Simulation summary

At the DFT-r2SCAN level, hexagonal close-packed Zr shows a volume of 23.5 Å³ per atom. When it is measured, the volume is 23.28 Å³/atom (diffraction). At the r²SCAN+rVV10 level, NaIrO3 (Cmcm) shows a volume of 11.0 Å³ per atom. At the DFT-PBE level, hexagonal HfTiSi (P-62m, #189) shows a volume of 17.3 Å³ per atom. According to DFT-PBEsol, tetragonal YGaN2 (P-4m2, #115) has a volume of 14.4 Å³ per atom.